Measured properties

MnH6C4O5 (Pna21, 64 atoms per cell, 293 K, diffraction) | experimental | cell volume 631.8 Å³